Calculated properties

ordered AlTa0.5Nb0.5O4 (Cm, No. 8) (-3% biaxial strain in the (100) plane) was studied in DFT (PBEsol), where its calculated band gap equals 3.86 eV. Cs2CaH4 (I4/mmm, No. 139) was studied in HSE06 hybrid DFT, where its calculated band gap equals 4.07 eV. Rb2H2S (C2/c, No. 15) was studied in r2SCAN+D3(BJ), where its calculated band gap equals 3.67 eV. Ba3LaMn2O8 (Amm2, No. 38) was studied in HSE06 hybrid DFT, where its calculated band gap equals 0.00 eV. Y2ScCrS6 (P21/c, No. 14) was studied in HSE06 hybrid DFT, where its calculated band gap equals 2.13 eV. Within DFT-LDA, 2H-TaSe2 (P63/mmc, No. 194) (-1.6% uniaxial strain along [1-100]) is found to have a calculated band gap of 0.00 eV. In the lab, unstrained TaSe2 (P63/mmc) shows a band gap of 0 eV (a metal, no gap). KAgBa2Sb2 (P-6m2) was studied in HSE06 hybrid DFT, where its calculated band gap equals 0.00 eV. Within HSE06 hybrid DFT, FePt2Cd (P4/mmm, No. 123) is found to have a calculated band gap of 0.00 eV. Within r2SCAN meta-GGA, LaNiCu2Ga (Imm2, No. 44) is found to have a calculated band gap of 0.00 eV. Pr2Fe2O3Se2 (I4/mmm, No. 139) was studied in HSE06 hybrid DFT (remark: doubtful), where its calculated band gap equals 1.05 eV. Within HSE06+D3(BJ), HfS2 (Fd-3m, No. 227) is found to have a calculated band gap of 1.34 eV. Experimentally, HfS2 (1T octahedral layered, P-3m1) has a band gap of 1.96 eV. BaSrAsBr (R3m, No. 160) was studied in DD-r2SCANH, where its calculated band gap equals 2.54 eV.